DFT results

1. NiIr7 in Fm-3m: r2SCAN V/N 14 Å³ per atom
2. Sr3(BO3)P in P63/mmc: r2SCAN V/N 19 Å³ per atom; vs experimental value: volume = 19.02 Å³/atom (diffraction)
3. TiV3Pb2Ge2 in P3m1: r2SCAN V/N 19 Å³ per atom
4. full-Heusler FeCo2Ge, -1.2% [110] uniaxial strain: PBEsol V/N 11 Å³ per atom
5. YbCo5P3 in Pnma: r2SCAN V/N 12 Å³ per atom
6. La2Au3Al4Ge in P-4m2, -3% [100] uniaxial strain: PET-OMat-S (machine-learned potential) V/N 21 Å³ per atom
7. La2RhSe in P4/mmm: PBEsol V/N 26 Å³ per atom
8. Mo8Ni in I4/mmm: EAM (force field) V/N 15 Å³ per atom